| Compound | Space group | System | Functional | Remark | Result | observed |
|---|---|---|---|---|---|---|
| ordered W0.25Mo0.75Ru3 | P-6m2 | - | r2SCAN+D3(BJ)-ATM+SOC | - | average DOS within approximately ±0.4 eV of the Fermi level 0.966 states/eV per atom | - |
| AcOS2Sb | P4/nmm | - | HSE06 | - | calculated minimum direct band gap 0.67 eV; calculated band gap with SOC 0.56 eV; calculated smallest same-k valence-to-conduction gap with SOC 0.56 eV | - |
| YIrAgAl5 | C2/m | +2% uniaxial strain along [010], other dimensions held | PBEsol | - | average DOS within approximately ±0.4 eV of the Fermi level 0.350 states/eV per atom; total energy per atom referenced to zero strain 3.780 meV per atom; σ_uniaxial (tensile > 0) 3.190 GPa | - |
| LiTi2N3 (lithium titanium nitride) | Immm | - | r2SCAN | - | d_NN(Ti–N) 2.03 angstrom; d_NN(Li–N) 2.06 angstrom | - |
| Tl2Cu(SeO4)2·6H2O | P21/c | - | r2SCAN shifted to the HSE06 gap | - | n_∞ 1.62; optical permittivity ε_opt 2.64; optical constant n at 589 nm 1.64; optical anisotropy Δn in the long-wavelength limit 0.014; optical anisotropy Δn (589 nm) 0.014; Abbe number V_d 58 | refractive index 1.6345 (monoclinic, single crystal, at 656 nm, least principal value), size of the birefringence 0.0324 (monoclinic Tutton's salt, single crystal, at 589 nm) |
| A15 Cr3Ge | - | - | MS-B86bl | - | average DOS within approximately ±0.2 eV of the Fermi level 0.726 states/eV per atom | - |
| La2CdSi2 (lanthanum cadmium silicide) | P4/mbm | - | r2SCAN | - | imaginary dielectric function ε_2 (interband only) at 0.5 eV 18; imaginary dielectric function ε_2 (interband only) at 0.75 eV 18; imaginary dielectric function ε_2 (interband only) at 1 eV 19; imaginary dielectric function ε_2 (interband only) at 1.25 eV 20; imaginary dielectric function ε_2 (interband only) at 1.5 eV 23; imaginary dielectric function ε_2 (interband only) at 2 eV 21 | - |
| BaFSbSe2 | P-1 | free carriers (electrons) | r2SCAN + SOC | - | Seebeck coefficient S at T = 900 K and doping concentration 1e+18 cm⁻³ -636 μV K⁻¹; Seebeck coefficient S at T = 900 K and doping concentration 1e+19 cm⁻³ -440 μV K⁻¹; Seebeck coefficient S at T = 900 K and doping concentration 1e+20 cm⁻³ -252 μV K⁻¹; Seebeck coefficient S at T = 900 K and doping concentration 1e+21 cm⁻³ -114 μV K⁻¹ | - |
| TbFe2B2 (terbium iron boride) | I4/mmm | - | r2SCAN | - | bulk modulus 137 GPa | - |
| TaW4Mo | P-3m1 | - | r2SCAN | doubtful | unscreened plasma energy in the basal plane 6.960 eV | - |
| Ba3CaAl8 | Pmma | - | r2SCAN | - | E_f -0.28 eV atom⁻¹ | - |
| SbO2F | Cc | at 600 K | r2SCAN | - | 50% quantile of the κ_L-weighted phonon frequency distribution 77 cm-1; 90% quantile of the κ_L-weighted phonon frequency distribution 144 cm-1 | - |
| GeSbSnTeZr2 | P4mm | - | r2SCAN | - | V/N 22.9 Å³/atom | - |
| Heusler Co2GaTa | - | - | r2SCAN | - | V/N 12.9 Å³/atom | volume 12.99 Å³/atom (diffraction) |
| cubic CuCl(100) covered by cubic ZrO2(110), coincidence cell 2 | - | - | r2SCAN+rVV10 with HSE06 band edges | - | VBM of ZrO2 relative to CuCl -3.37 eV; CBM of ZrO2 relative to CuCl -0.735 eV | - |
| stannite-type copper zinc tin sulphide | - | manganese substituting for copper, 1 out of 8 | PBEsol | doubtful: the moment doesn't fit the electron count, so bands are partly filled on this k-mesh | calculated E_LUMO − E_HOMO 0.000 eV | - |
| Cs3BAs2 | C2/c | - | HSE06 | - | calculated minimum direct band gap 2.29 eV; calculated band gap with SOC 2.12 eV; mass per unit volume 3.86 g/cm³; energy relative to competing phases -52 meV per atom | Cs3BAs2 (monoclinic): band gap 1.8 eV (single crystal); Cs3BAs2 (phase not stated): density 3.929 g/cm³ (monoclinic, calculated from X-ray cell) |
| CsAuO2 (cesium gold oxide) | C2/m | - | PBEsol+D3(BJ) | doubtful: it relaxed to a cell whose proportions differ from the given one's by over 8% | E_f -0.81 eV atom⁻¹ | - |
| BaB2O4 | Pbcn | - | r2SCAN | - | electric field gradient (EFG) V_zz at barium nuclei 4.35 ×10²¹ V/m²; asymmetry parameter η of the Ba EFG tensor 0.48; modulus of the barium nuclear quadrupole coupling e²Qq/h 24.8 MHz; position of the highest-frequency peak in the barium NQR spectrum 12.9 MHz; electric field gradient (EFG) V_zz at boron nuclei 2.51 ×10²¹ V/m²; asymmetry parameter η of the B EFG tensor 0.54 | - |
| TiPt3Zn2 | P4/mmm | - | r2SCAN | - | d ln μ/d ln V of the magnetic moment μ 0.65; incompressibility K 198 GPa | - |
| Pt(001) on ScPO4(100) (zircon structure) | - | - | r2SCAN+rVV10 | this method failed a lab check: a work of adhesion's change between two substrates | interface separation energy 0.820 J/m2; work of adhesion W_ad (at most 2γ_metal) 0.821 J/m2; angle of contact 132 deg | - |
| LiBiSe2 | I41/amd | (101) surface | r2SCAN+rVV10 | - | E_surf 0.38 J/m2 | - |
| film of CsCl-type PrHg(110) on rhombohedral SrSn2As2(0001) | - | - | r2SCAN+rVV10 | - | work of separation per unit area 1.09 J/m2; minimum interfacial distance 2.85 angstrom; contact potential -0.52 eV | - |
| Mn3Pd12Sn intermetallic | P4/mmm | - | r2SCAN + SOC | - | spin magnetization 0.71 T | - |